First-principles data

Experimentally, Al2 Se3 (Cc) has a volume of 24.63 Å³/atom (diffraction). With r2SCAN+rVV10, we obtain for Al2 Se3 (No. 12) (no spin) an atomic volume of 26.5 Å^3/atom.